crystal & symmetry & system & method & remark & result & measured \\
\hline
CdCoIO$_{6}$ & P312, #149 & - & r²SCAN & - & nearest-neighbour bond length d(Co–O) 1.90 angstrom; nearest-neighbour bond length d(I–O) 1.90 angstrom; nearest-neighbour bond length d(Cd–O) 2.31 angstrom & - \\
SrIn$_{2}$Sn$_{3}$ & C2/c, #15 & - & r²SCAN & - & density of states at the Fermi energy 0.47 per eV per atom & - \\
Y$_{3}$CuGeSe$_{7}$ & P6$_{3}$, #173 & - & r²SCAN & - & optical permittivity ε$_{opt}$ 8.39; ionic dielectric constant ε$_{ion}$ 8.07; n 2.90; birefringence magnitude 0.028; R (below E$_{g}$) 0.237; high-frequency polarizability α$_{∞}$ 47.9 Å³ per formula unit & - \\
LiRh$_{2}$Sb & Fm$\bar{3}$m, #225 & - & r2SCAN+rVV10, from the optical spectrum & - & free-carrier plasma energy 4.69 eV & - \\
melt-quenched amorphous Si-Al-Zr-O-N (cation ratio Si:Al:Zr = 56:37:7, N/(N+O) = 0.06) & - & - & r2SCAN+rVV10 & a learned potential made the glass & density ρ 2.868 g cm⁻³; elastic modulus (E) 101.293 GPa; mean cation coordination number 4.284; average bond length 1.744 angstrom; formation energy per atom -2.930 eV/atom & - \\
LiAlSi$_{4}$O$_{10}$ & P2/c, #13 & - & HSE06 & - & theoretical band-gap energy 7.2 eV & - \\
monoclinic Ba$_{2}$ZnO$_{3}$(001) covered by orthorhombic SrRuO$_{3}$(010) & - & - & r2SCAN+rVV10 & - & shortest nearest-neighbor distance across the interface 1.90 angstrom; interface dipole potential step ΔV 2.66 eV & - \\
(001) CaLa$_{3}$Au$_{2}$ surface & Pmc2$_{1}$, #26 & La-terminated, with 2 Au, La and La beneath and, on the other side, Ca-terminated, with La beneath & r²SCAN & - & surface energy γ̄ (mean of top and bottom surfaces) 0.85 J/m2; tensile surface stress averaged over both faces and all in-plane directions 1.2 N/m & - \\
melt-quenched amorphous TaO (atomic ratio Ta:O = 28.6:71.4) & - & Se$_{O}$, averaged over sites & HSE06 & this method failed its lab check; a learned potential made the glass & U_eff (q = +1) -0.88 eV; U_eff (q = 0) 2.29 eV & - \\
Fe10O11F9 & P1 & - & r2SCAN+U shifted to the HSE06 gap & - & refractive index n (λ → ∞) 2.50; optical permittivity ε$_{opt}$ 6.23; optical constant n at 589 nm 2.08; zero-frequency electronic birefringence Δn(0) 0.858; birefringence at 589 nm 0.293; direct absorption edge (α = 1 μm⁻¹) 1.03 eV & - \\
KUH$_{2}$Cl$_{8}$ & P$\bar{1}$, #2 & - & HSE06 & - & theoretical E$_{g}$^dir 3.77 eV & - \\
RbCd$_{3}$Cl$_{7}$ & C2/m, #12 & - & r2SCAN+rVV10 & - & nearest-neighbour bond length d(Cd–Cl) 2.54 angstrom; nearest-neighbour bond length d(Rb–Cl) 3.28 angstrom & - \\
hexagonal Eu(OH)$_{3}$ & - & - & r²SCAN & - & volume magnetization μ$_{0M}$ 1.10 T & - \\
Cu$_{3}$Co$_{4}$AuO$_{8}$ & P$\bar{6}$m2, #187 & - & r2SCAN+U & - & density ρ 7.69 g cm⁻³; E$_{hull}$ (compound itself excluded from the hull) 32 meV atom⁻¹ & - \\
tetragonal TbRu2B2 & I4/mmm, No. 139 & lattice parameters set to TbFe2B2 values & PBEsol & - & mean NN distance 2.189 angstrom; average nearest-neighbor distance at the 4-coordinate Ru site 2.226 angstrom & - \\
Ga$_{5}$NP$_{4}$ & R3m, #160 & - & PET-OMAD-S+D3(BJ) (machine-learned potential) & - & lowest ω$_{opt}$(Γ) (< 0 if imaginary) 52.52 1/cm & - \\
UAl$_{4}$ & Imma, #74 & - & r²SCAN & - & mean formation energy of a set of vacancies 1.42 eV & - \\
SnO & Pmn2$_{1}$, #31 & - & r2SCAN+rVV10 & - & spontaneous polarisation 106 μC/cm²; upper limit of the energy barrier to polarisation reversal 86.1 meV atom⁻¹; polar double-well depth (upper bound) 86.1 meV atom⁻¹; upper limit on the intrinsic ferroelectric switching field E$_{sw}$ 10.7 MV/cm; nonpolar reference energy per atom above the polar state 86.1 meV atom⁻¹ & - \\
Cr$_{3}$Ir & Pm$\bar{3}$n, #223 & - & PBEsol & - & atomic volume 12 Å^3/atom & volume = 12.71 Å³/atom (diffraction) \\
Sc$_{3}$ZrAg$_{2}$ & P4/mmm, #123 & - & r²SCAN & - & average Bader volume of Sc 13.1 Å3; average Bader volume of Zr 32.0 Å3; average Bader volume of Ag 27.9 Å3 & - \\
Zr$_{2}$CP & R$\bar{3}$m, #166 & - & r²SCAN & - & interband part of Im ε(ω) at a photon energy of 0.5 eV 6.4; interband part of Im ε(ω) at a photon energy of 0.75 eV 8.7; interband part of Im ε(ω) at a photon energy of 1 eV 8.1; interband part of Im ε(ω) at a photon energy of 1.25 eV 7.0; interband part of Im ε(ω) at a photon energy of 1.5 eV 7.1; interband part of Im ε(ω) at a photon energy of 2 eV 15 & - \\
MgV$_{2}$O$_{4}$ & P1, #1 & - & r2SCAN+U & - & C$_{11}$ 284 GPa; C$_{12}$ 131 GPa; C$_{13}$ 117 GPa; C$_{22}$ 276 GPa; C$_{23}$ 122 GPa; C$_{33}$ 306 GPa & - \\
cobalt zinc boride Co7ZnB4 & Pmm2, No. 25 & - & r²SCAN & the magnetic order is undecided & largest atomic magnetic moment 1.93 μB; volume magnetization μ$_{0M}$ 0.21 T; abs(P(E$_{F}$)) 5 %; energy change from FM to the most stable non-FM ordering -1 meV per magnetic atom & - \\
CaAu$_{4}$Al$_{8}$Si & P4mm, #99 & - & r²SCAN & - & calcium 3d density of states at the Fermi energy per eV per calcium atom 0.28; gold 5d density of states at the Fermi energy per eV per gold atom 0.052; aluminum 3p density of states at the Fermi energy per eV per aluminum atom 0.27; silicon 3p density of states at the Fermi energy per eV per silicon atom 0.26 & - \\
Se & P3$_{1}$21, #152 & under +0.75% shear between [11$\bar{2}$0] and [0001] & r2SCAN+D3(BJ) & - & lowest ω$_{opt}$(Γ) (< 0 if imaginary) 107.1 1/cm & - \\
CaAg$_{2}$PuCl$_{8}$ & P2/m, #10 & - & r2SCAN+U & - & hull distance 25 meV atom⁻¹; density ρ 3.97 g cm⁻³ & - \\
CaMgIn$_{4}$ & Immm, #71 & - & r²SCAN & - & mean atoms-in-molecules (AIM) charge on Ca 1.36 e; mean atoms-in-molecules (AIM) charge on Mg 1.40 e; mean atoms-in-molecules (AIM) charge on In -0.69 e & - \\
YAlPAs & P3m1, #156 & - & PBEsol & - & E$_{f}$ -0.6 eV/atom & - \\
Li$_{2}$MnSiS$_{4}$ & I$\bar{4}$, #82 & - & r²SCAN & without LO-TO splitting & ω$_{max}$(Γ) 503 1/cm & - \\
Ba$_{2}$Zn$_{2}$(PO$_{4}$)$_{2}$(TeO$_{3}$) & P2$_{1}$/c, #14 & - & r²SCAN & - & hull distance 0.0 meV atom⁻¹; atomisation energy per atom 5.05 eV/atom; density ρ 4.79 g cm⁻³; formation energy per atom including spin-orbit coupling -2.416 eV/atom & - \\
Sr$_{7}$Hf(BO$_{3}$)$_{6}$ & R$\bar{3}$, #148 & Si$_{B}$, growth conditions giving the lowest defect formation energy & r2SCAN with HSE06 band edges & - & midgap formation energy 0.43 eV & - \\
(101) chalcopyrite MgSnAs$_{2}$ surface & - & - & r2SCAN+rVV10 & - & surface energy σ 0.8 J/m2 & - \\